Calculated properties

- C10H9NO4 (P-1, no. 2): r2SCAN+rVV10 shifted to the HSE06 gap refractive index at long wavelengths 1.88, electronic permittivity 3.52, refractive index at 589 nm 2.00, birefringence at long wavelengths 0.625, birefringence at 589 nm 0.842, onset of direct absorption at 1 per μm 3.23 eV
- S (Pm-3m, no. 221): vdW-DF3-opt1 volume 16.9 Å³ per atom; vs experiment: S (Fddd): volume 25.32 Å³/atom (diffraction)
- LaYRuPd (F-43m, no. 216): r2SCAN meta-GGA volume 21.9 Å³ per atom
- Sn4GeTe5 (I4, no. 79), under +2.25% shear between [100] and [001]: DFT (PBEsol) lowest optical phonon at the zone centre (negative if imaginary) 33.08 cm⁻¹
- Mg6CdAl (P4/mmm, no. 123): r2SCAN meta-GGA formation energy -0.03 eV per atom
- Sr2Ca2Sb2O (I4/mmm): r2SCAN with spin–orbit coupling r2SCAN gap with the coupling 1.01 eV
- CeZnPN (R-3m, no. 166): r2SCAN meta-GGA elastic constant (C11) 196 GPa, elastic constant (C12) 79.3 GPa, elastic constant (C13) 55.7 GPa, elastic constant (C33) 175 GPa, elastic constant (C44) 50.0 GPa, elastic constant (C14) 1.5 GPa
- CaZn2 (P6_3/mmc, no. 194): r2SCAN meta-GGA (remark: without LO-TO splitting) highest zone-center phonon 211 cm⁻¹
- CsScTe2 (R-3m): r2SCAN+rVV10 bulk modulus 34 GPa
- NpOI (P4/nmm): r2SCAN+rVV10 formation energy -2.70 eV per atom
- Ge48Se38Te14 glass: r2SCAN with HSE06's shift (remark: a learned potential made the glass; this method failed a lab check: Tauc gap, between like materials) computed Tauc gap 0.847 eV
- F-43m niobium iron antimonide (100)/Pm-3m strontium titanate (100): r2SCAN+rVV10 with HSE06 band edges valence offset (film less substrate) 2.47 eV, conduction offset (film less substrate) 0.39 eV
- Fm-3m rhodium(110)/Pna2_1 zinc silicon nitride (010) interface: r2SCAN+rVV10 (remark: this method failed a lab check: work of separation) work of separation 2.57 J/m²
- TcC5O5Br (Pnma, no. 62): r2SCAN+rVV10 electrons per atom (filled shells, Br 4p) 5.5, band centre from the valence band top (filled shells, Br 4p) -1.03 eV
- monoclinic HfO2 (P2_1/c, no. 14), Lu dopant on a Hf site neighboring a Cu interstitial defect: r2SCAN meta-GGA binding energy (positive if they attract) (Lu_Hf(-1) + Cu_i(+3) → Lu_Hf–Cu_i(+2)) 0.85 eV, binding energy (positive if they attract) (Lu_Hf(-1) + Cu_i(+2) → Lu_Hf–Cu_i(+1)) 0.60 eV, binding energy (positive if they attract) (Lu_Hf(-1) + Cu_i(+1) → Lu_Hf–Cu_i(0)) 0.34 eV, binding energy (positive if they attract) (Lu_Hf(-1) + Cu_i(-1) → Lu_Hf–Cu_i(-2)) -0.01 eV
- ZnScRhO4 (Imma), holes: r2SCAN with spin–orbit coupling (remark: The undoped crystal's own electrons and holes change the coefficient by 10 μV/K or more up to 10¹⁸ per cm³ at 900 K, and the second set's often at heavier doping and lower temperature too. Those values hang on the gap, and on giving electrons and holes the same relaxation time. r2SCAN usually makes a gap too narrow. HSE06 gives these bands a gap of 2.66 eV) highest power factor over relaxation time (300 K) 8.8 ×10¹⁰ W/(m K² s), highest power factor over relaxation time (600 K) 24 ×10¹⁰ W/(m K² s), highest power factor over relaxation time (900 K) 34 ×10¹⁰ W/(m K² s)
- F-43m TaRuSb(110) on C2221 BaNb2O6(010): r2SCAN+rVV10 work of separation 1.45 J/m², shortest distance across 1.88 Å, interface dipole 0.30 eV
- Cu6GaGe (Pmm2, no. 25): r2SCAN meta-GGA volume 12.2 Å³ per atom
- LaNi2Si (R-3m, no. 166): r2SCAN meta-GGA root-mean-square Fermi velocity 5.47 10⁵ m/s, plasma frequency along a 5.61 eV, plasma frequency along b 5.61 eV, plasma frequency along c 3.19 eV
- HgFeCl2 (C2/m, no. 12): r2SCAN+U+rVV10 electrons per atom (filled shells, Hg 5d) 10, band centre from the valence band top (filled shells, Hg 5d) -5.17 eV, electrons per atom (filled shells, Fe 3d) 6.2, band centre from the valence band top (filled shells, Fe 3d) -5.42 eV, electrons per atom (filled shells, Cl 3p) 5.6, band centre from the valence band top (filled shells, Cl 3p) -4.87 eV
- Y2InN (Cmcm), (110) surface, 10.3 Å film: r2SCAN+SOC work function 3.06 eV
- Cu2BeSiSe4 (I-42m): strained cells' levels (r2SCAN, without spin-orbit coupling) holes' deformation potential 1.8 eV
- Sc6ZnIn (P4/mmm): r2SCAN meta-GGA states at the Fermi level per eV per atom of its element (Sc 3d) 0.94, states at the Fermi level per eV per atom of its element (Zn 3d) 0.015, states at the Fermi level per eV per atom of its element (In 5s) 0.006, states at the Fermi level per eV per atom of its element (In 5p) 0.15
- Ba6IrGa (Pm): r2SCAN meta-GGA mean Bader basin volume (Ba) 53.8 Å³, mean Bader basin volume (Ir) 37.9 Å³, mean Bader basin volume (Ga) 34.6 Å³
- SnSiSe3 (P21/c), Al on Si's site: r2SCAN+rVV10 with HSE06 band edges (remark: further charges may be stable) unpaired electrons (charge 0) 1, unpaired electrons (charge -1) 0.00
- P6_3/mmc Nb2AlC(0001)/Im-3m niobium(111) interface: r2SCAN+rVV10 work of separation 4.06 J/m², shortest distance across 2.58 Å, contact potential 0.910 eV
- Ti3WGa2 (P4/mmm, no. 123): r2SCAN meta-GGA field gradient Vzz (W) 14.9 ×10²¹ V/m², field gradient's asymmetry (W) 0.00, field gradient Vzz (Ga) -2.77 ×10²¹ V/m², field gradient's asymmetry (Ga) 0.00, quadrupole coupling size (Ga) 11.4 MHz, highest NQR line (Ga) 5.72 MHz
- gallium antimonide/Hg0.125Cd0.3125Mg0.5625Se interface, (110) orientation, at the in-plane lattice constant of GaSb: HSE06 with spin–orbit coupling (remark: this method failed a lab check: barrier for electrons) electron barrier from the first layer into the second -0.438 eV
- Mo(110) on La2O3(0001) (A-type sesquioxide structure): r2SCAN+rVV10 spacing 1.52 Å
- BeSnSb2 (I-42d, no. 122), 300 K: r2SCAN+rVV10 median free path (heat carriers) 660 nm, median speed (heat carriers) 2.1 km/s, median lifetime (heat carriers) 260 ps
- CaIr5P2 (Immm): r2SCAN meta-GGA reflectance (450 nm) 49 %, reflectance (550 nm) 58 %, reflectance (633 nm) 54 %, reflectance (650 nm) 53 %
- YScMg2Au4 (R-3m, no. 166): r2SCAN meta-GGA states at the Fermi level per eV per atom of its element (Y 4d) 0.87, states at the Fermi level per eV per atom of its element (Sc 3d) 0.96, states at the Fermi level per eV per atom of its element (Au 5d) 0.071